Q: What does vdW-DF3-opt2 give for antifluorite magnesium plumbide?
A: The mean atomic volume is 27.0 Å³ per atom.
In experiments on Mg2Pb (Fm-3m), the volume is 26.38 Å³/atom (293 K, diffraction).

Task: estimate the DFT (r2SCAN) result for Mg2Co2Si [P4/mbm, No. 127].
Answer: Co quadrupolar coupling constant CQ (absolute value) 53.8 MHz, frequency of the uppermost Co NQR line 11.3 MHz, Vzz(Si) 5.98 ×10²¹ V/m² and asymmetry parameter η of the Si EFG tensor 0.00

Task: estimate the DFT (r2SCAN) result for Ca4GeBi [C2/c].
Answer: ΔEf -0.73 eV atom⁻¹

Q: What does DFT (r2SCAN) give for La2PdZn3Ge4 [P-4m2, No. 115]?
A: The unscreened free-electron (Drude) plasma energy is 4.09 eV, the smallest principal Drude plasma energy ħω_p is 2.10 eV, the first (lowest) plasmon energy is 14.19 eV, the plasmonic quality factor −ε1/ε2 at 633 nm is 0.11, the solar absorptance of an opaque sample is 39 % and the visible transmittance T_vis at a film thickness of 10 nm is 19 %.

Task: estimate the r2SCAN+rVV10 result for a-Al2O3-SiO2 (molar ratio 77:23) (remark: a learned potential made the glass).
Answer: density ρ 3.057 g/cc, Young's modulus 143.110 GPa, mean cation coordination number 4.547, average distance between bonded atoms 1.793 Å and energy of formation ΔEf -3.174 eV atom⁻¹

Task: estimate the DFT (r2SCAN) result for Ba2Pd2Zn [C2/c, No. 15].
Answer: 5p-projected electron count per Ba site in the occupied bands 6.0, normalized first moment of the occupied Ba 5p projected density of states about EF -14.08 eV, 4d-projected electron count per Pd site in the occupied bands 9.6, normalized first moment of the occupied Pd 4d projected density of states about EF -2.88 eV, 3d-projected electron count per Zn site in the occupied bands 10 and normalized first moment of the occupied Zn 3d projected density of states about EF -7.25 eV

Task: estimate the r2SCAN+rVV10 result for ZrSb [P63/mmc, No. 194].
Answer: Im ε_inter at ħω = 0.5 eV 31, Im ε_inter at ħω = 0.75 eV 27, Im ε_inter at ħω = 1 eV 24, Im ε_inter at ħω = 1.25 eV 20, Im ε_inter at ħω = 1.5 eV 15 and Im ε_inter at ħω = 2 eV 13

Q: What does DFT (r2SCAN) give for Sc3PSe2 [Immm]?
A: The Sc 3d partial density of states at the Fermi level per eV per Sc atom is 0.75, the P 3p partial density of states at the Fermi level per eV per P atom is 0.047 and the Se 4p partial density of states at the Fermi level per eV per Se atom is 0.058.

Q: What does Slack's formula on r2SCAN's elastic constants give for MgBe2Se3 [Cmc21]?
A: The lattice thermal conductivity estimated with the Slack equation at 300 K is 4.8 W/(m·K).

Q: What does HSE06 with spin–orbit coupling give for the AlP1−xSbx (x = 0.6875)/AlSb interface grown on InAs(001)?
A: The valence band step from AlSb to AlP0.3125Sb0.6875 is -0.133 eV, the calculated Eg(AlP0.3125Sb0.6875) is 1.190 eV and the calculated Eg(AlSb) is 1.419 eV.

Task: estimate the r2SCAN with HSE06 band edges result for Zn on the Cu site in stannite copper zinc silicon sulfide [I-42m, No. 121] (growth conditions giving the lowest defect formation energy) (remark: further charges may be stable).
Answer: defect formation energy ΔHD,q (q = +1, EF = EV) -0.45 eV

Task: estimate the DFT-PBEsol result for the (010) surface of Ta2Co3Cu3 [Cm] (3.6 Å film).
Answer: mean distance to the closest neighbouring atom 2.392 Å, slab thickness between the outermost nuclei 2.757 Å and closest atom–atom distance 2.368 Å

Q: What does rVV10 give for CuAu-ordered copper aluminum diselenide?
A: The lowest optical-branch frequency at the BZ center (negative for an imaginary mode) is 11.87 1/cm.

Q: What does DFT (r2SCAN) give for ordered Ta0.5Nb2.5C2 [C2/m, No. 12]?
A: The Vzz(Ta) is -1.47 ×10²¹ V/m², the asymmetry parameter η of the Ta EFG tensor is 0.48, the Ta quadrupolar coupling constant CQ (absolute value) is 113 MHz and the frequency of the uppermost Ta NQR line is 23.6 MHz.

Q: What does DFT (r2SCAN) give for Ca4TiN4 [P-1, No. 2] (uniaxially strained by -1% along [001])?
A: The lattice parameter a is 5.993 Å, the b is 6.044 Å, the cell parameter along the c axis is 8.885 Å, the density ρ is 3.100 g/cc, the mean distance to the closest neighbouring atom is 2.149 Å and the minimum first-shell coordination distance d_min of Ti is 1.934 Å.
Experiment gives Ca4TiN4 (P-1) a = 5.976, b = 6.013, c = 8.988 Å (crystal structure determination, on the paper's own axes).

Q: What does DFT-PBEsol give for MnRh2Al3 [P4/mmm, No. 123]?
A: The mean atomic volume is 12.9 Å³ per atom.

Task: estimate the DFT (r2SCAN) result for NiRhGaAl [Pmmm, No. 47].
Answer: mean atomic volume 12.7 Å³ per atom

Task: estimate the r2SCAN with HSE06 band edges result for CaMn on amorphous ZrO2 (remark: a learned potential made the glass; doubtful).
Answer: p-type Schottky barrier height 4.389 eV

Q: What does r2SCAN+U give for UNb3O10 [Fddd, No. 70] (remark: has imaginary modes)?
A: The frequency of the most unstable phonon mode is -69 1/cm, the highest phonon frequency ω_max is 986 1/cm and the highest LO phonon frequency at Γ is 968 1/cm.

Task: estimate the DFT (r2SCAN) result for Y2NiAg [Amm2, No. 38] (+6.75% [001]/[100] shear strain).
Answer: lowest optical-branch frequency at the BZ center (negative for an imaginary mode) 91.31 1/cm

Task: estimate the DFT (r2SCAN) result for Sc5Cu4Al [P4/mmm, No. 123] (remark: metallic, and in good metals electrons carry most of the heat).
Answer: ratio of bulk to shear moduli (K/G) 2.07, compressional wave velocity 5.62 km s⁻¹, transverse sound velocity 3.05 km s⁻¹, Debye sound velocity vD 3.40 km s⁻¹, TD 390 K and minimum lattice thermal conductivity 0.97 W/(m·K)

Q: What does r2SCAN+rVV10 give for thallium tetrachlorozincate (Tl2ZnCl4) [P21/m, No. 11]?
A: The m* of holes at 9° from the normal to (100) is 1.1 mₑ, the valence-band hole effective mass at an angle of 9° to c is 2.3 mₑ and the mh* along b is 4.3 mₑ.

Task: estimate the DFT (r2SCAN) result for WNi2Rh [I-4m2, No. 119].
Answer: calculated VBM–CBM gap 0.00 eV

Task: estimate the DFT-PBEsol result for KAlSi [P-6m2, No. 187] (remark: doubtful: two programs disagree under PBEsol).
Answer: mean atomic volume 27.9 Å³ per atom